{"formula": "SrZnSbF", "sg": "P4/nmm, No. 129", "xc": "r2SCAN+rVV10", "density [g/cm³]": 5.69, "energy above competing phases [meV/atom]": -18, "cohesive energy [eV/atom]": 3.82}
{"formula": "Cu2(acetylenedicarboxylate)(acetylenedicarboxylate)(difluoropyrazine)", "xc": "r2SCAN-D4", "binding of CF4 [kJ/mol]": 22.1, "binding of NF3 [kJ/mol]": 19.5, "largest sphere that fits [Å]": 6.41, "largest sphere that passes [Å]": 5.7}
{"formula": "NaV2Cl6", "sg": "R3, No. 146", "xc": "r2SCAN+U", "net moment [μB/atom]": 0.56}
{"formula": "BaMn2O2(AsO4)", "sg": "I4mm, No. 107", "xc": "r2SCAN", "largest atomic moment [μB]": 2.83, "magnetisation [T]": 0.00, "size of the spin polarisation at Fermi level [%]": 0.0, "lead of parallel spins over the best other order [meV per magnetic atom]": -44}
{"formula": "cubic Li3Sb", "xc": "r2SCAN", "volume [Å³/atom]": 17.4, "experimental value": "volume 17.64 Å³/atom (diffraction)"}
{"formula": "Li2InSn2", "sg": "I4/mmm", "xc": "r2SCAN, for the best-conducting or the mean polarisation", "energy of the lowest plasmon for the best-conducting or the mean polarisation [eV]": 12.77}
{"formula": "HfTa3C4", "sg": "P4/mmm, No. 123", "case": "at the lattice parameters of HfZr3C4", "xc": "PBEsol", "mean distance to the nearest neighbour [Å]": 2.300, "mean distance from the Ta site to its 6 nearest neighbours [Å]": 2.322}
{"formula": "vacancy-ordered double perovskite Cs2PdI6", "xc": "HSE06 under pressure (with r2SCAN+rVV10's cells and pressures)", "HSE06 gap's slope with the logarithm of the volume [eV]": 3.15, "least direct HSE06 gap's slope with the logarithm of the volume [eV]": 3.05}
{"formula": "Sr2FeOsO6", "sg": "I4/m", "xc": "r2SCAN", "volume [Å³/atom]": 12.2}
{"formula": "NaPF6", "sg": "R-3", "xc": "r2SCAN", "volume [Å³/atom]": 12.6, "experimental value": "NaPF6 (Fm-3m): volume 13.79 Å³/atom (diffraction)"}
{"formula": "AlBNAs", "sg": "R3m, No. 160", "case": "biaxial ε∥ = +0.8%, (10-10) plane", "xc": "PET-OMAD-S (machine-learned potential)", "energy relative to the unstrained cell [meV/atom]": 1.649, "mean in-plane stress, positive in tension [GPa]": 2.607}
{"formula": "K2Ti(OH)6", "sg": "R-3", "xc": "r2SCAN", "static permittivity": 9.4}
{"formula": "AcCuSi", "sg": "I4_1md, No. 109", "case": "(1 1 2)-oriented surface", "xc": "RPBE", "remark": "on the Si side of (112), nearest to Si", "energy of N2's fragments side by side in RPBE [eV]": -1.12}
{"formula": "Li7Ir2Pb", "sg": "Cmmm", "case": "element: Li", "xc": "PET-MAD, harmonic (on a structure that the potential relaxed and DFT didn't)", "lowest optical phonon at Γ (negative if imaginary) by a learned potential [cm⁻¹]": 31, "highest phonon at Γ without the LO shift by a learned potential [cm⁻¹]": 450, "lowest phonon among the waves that double the cell (negative if imaginary) by a learned potential [cm⁻¹]": 25, "most imaginary phonon (negative, or 0 if there is none) by a learned potential [cm⁻¹]": 0, "top of the phonon spectrum by a learned potential [cm⁻¹]": 462, "mean phonon frequency by a learned potential [cm⁻¹]": 246}
{"formula": "MgMn2Bi2", "sg": "P-3m1, No. 164", "xc": "r2SCAN+rVV10", "density [g/cm³]": 7.17, "energy above competing phases [meV/atom]": 97, "cohesive energy [eV/atom]": 2.80}
{"formula": "CuGaO2:Mg ([Mg] = 10^20.65 cm⁻³, growth temperature 1100 °C, anion share 0.8, Cu share 1)", "xc": "r2SCAN", "remark": "a lower limit", "log10 of the solubility per cm³": 21.50}
{"formula": "CaMg2F6", "sg": "P-31m, No. 162", "xc": "r2SCAN", "density [g/cm³]": 3.00, "energy above competing phases [meV/atom]": 25, "cohesive energy [eV/atom]": 5.14}
{"formula": "rhombohedral NaN3", "xc": "LDA", "lowest optical phonon at the zone centre (negative if imaginary) [cm⁻¹]": 140.8}
{"formula": "SmThNF4", "sg": "R-3m, No. 166", "xc": "PBEsol", "energy of formation [eV/atom]": -3.57}
{"formula": "GaAl2P2Sb", "sg": "Cm, No. 8", "xc": "HSE06@PBE", "calculated band gap [eV]": 1.40}
{"formula": "Ba2CaN2", "sg": "I4/mmm", "xc": "r2SCAN", "density [g/cm³]": 4.396, "mean distance to the nearest neighbour [Å]": 2.458, "lattice constant a [Å]": 4.111, "lattice constant c [Å]": 15.32, "mean distance from the Ca site to its 2 nearest neighbours [Å]": 2.281}
{"formula": "MoTiN2", "sg": "P-6m2, No. 187", "xc": "PBEsol", "remark": "without LO-TO splitting", "top optical phonon [cm-1]": 613}
{"formula": "ZrGeTe", "sg": "Pnma, No. 62", "xc": "r2SCAN", "shear modulus [GPa]": 67, "Young's modulus [GPa]": 164}
{"formula": "Ge2SSe", "sg": "Pmn2_1, No. 31", "xc": "LDA (VWN)", "calculated band gap [eV]": 0.69, "experimental value": "Ge2SSe (alloy, Pnma): band gap 1.28 eV (optical absorption)"}